Computed values

Q: What does r2SCAN meta-GGA give for a Ni substitutional in face-centered cubic Ru (1 out of 27)?
A: The density of states within about 0.4 eV of the Fermi level is 1.008 states/eV per atom.

Q: What does r2SCAN meta-GGA give for Rb2K3TlF6 (C2/m)?
A: The energy of formation is -2.72 eV/atom.

Q: What does r2SCAN meta-GGA give for CaV$_{2}$O$_{6}$ (C2/m, No. 12) (calculated at 300 K)?
A: The lattice thermal conductivity is 4.1 W/(m K), the isotopically pure lattice thermal conductivity is 4.1 W/(m K), the lattice thermal conductivity in 100 nm grains is 3.4 W/(m K), the lattice thermal diffusivity is 1.9 mm²/s, the isochoric heat capacity is 2.13 MJ/(m³ K) and the heat capacity weighted anharmonic linewidth percent of frequency is 3.7.

Task: estimate the r²SCAN+rVV10 result for C$_{16}$H$_{15}$NO$_{2}$S (P-1, No. 2).
Answer: energy above hull 177 meV/atom, cohesive energy 5.04 eV/atom and density 1.47 g/cm³

Q: What does r²SCAN with spin–orbit coupling give for mobile electrons in BiMg$_{2}$O$_{2}$(PO$_{4}$) (Cmcm, No. 63)?
A: The Seebeck coefficient at 300 K (doping 1e+18 per cm³) is -608 μV/K, the Seebeck coefficient at 300 K (doping 1e+19 per cm³) is -409 μV/K, the Seebeck coefficient at 300 K (doping 1e+20 per cm³) is -213 μV/K and the Seebeck coefficient at 300 K (doping 1e+21 per cm³) is -48 μV/K.

Q: What does HSE06 hybrid DFT give for β-SbO2 (C2/c)?
A: The calculated band gap is 3.51 eV.
Experiment gives SbO2 (Pna21) a band gap of 3.26 eV (powder, UV-vis absorption at room temperature).

Q: What does r²SCAN+rVV10 give for Na$_{2}$BaCaCl$_{6}$ (R3, No. 146)?
A: The mean Bader charge (Na) is 0.88 e, the mean Bader charge (Ba) is 1.63 e, the mean Bader charge (Ca) is 1.61 e and the mean Bader charge (Cl) is -0.83 e.

Task: estimate the r²SCAN with HSE06 band edges result for a vacant Ta site in scheelite-type YTaO$_{4}$.
Answer: unpaired electrons (charge +2) 1, unpaired electrons (charge +1) 0.00, unpaired electrons (charge 0) 1, unpaired electrons (charge -2) 1 and unpaired electrons (charge -5) 0.00

Q: What does r²SCAN+U give for Ba$_{2}$Sr$_{2}$HgMn$_{2}$O$_{9}$ (P321, No. 150)?
A: The density is 6.49 g/cm³ and the energy above competing phases is 58 meV/atom.

Task: estimate the r²SCAN+rVV10 result for CsEuSiS4 (P212121).
Answer: energy above hull 0.0 meV/atom, cohesive energy 4.43 eV/atom and density 3.82 g/cm³
When CsEuSiS4 (orthorhombic) is measured, the density is 3.856 g/cm³ (X-ray density).

Task: estimate the r2SCAN meta-GGA result for CaY$_{2}$Au$_{2}$ (P4/mbm, No. 127) (remark: metallic, and in good metals electrons carry most of the heat).
Answer: bulk over shear modulus 6.27, longitudinal sound speed 3.25 km/s, transverse sound speed 1.18 km/s, mean sound speed 1.34 km/s, Debye temperature 135 K and minimum lattice thermal conductivity 0.36 W/(m K)

Q: What does r²SCAN with HSE06's shift give for amorphous Zn80Zr20 oxide (remark: a learned potential made the glass)?
A: The refractive index at 633 nm is 2.054.

Q: What does r²SCAN with HSE06 band edges give for interstitial N in Sr$_{5}$Ti$_{2}$N$_{6}$ (C2/c, No. 15)?
A: The unpaired electrons (charge 0) is 1, the unpaired electrons (charge -1) is 0.00 and the unpaired electrons (charge -3) is 0.00.

Q: What does DFT (PBEsol) give for CuBS$_{2}$ (P2$_{1}$, No. 4) (-0.75% [001] uniaxial strain)?
A: The volume is 15.1 Å³/atom.

Q: What does r2SCAN meta-GGA give for Yb3GaC (Pm-3m)?
A: The log moment slope with log volume is -0.72 and the hydrostatic bulk modulus is 61.5 GPa.

Q: What does r²SCAN+rVV10 give for La$_{5}$AsTe$_{5}$ (C2/m, No. 12)?
A: The calculated band gap with spin-orbit coupling is 0.00 eV.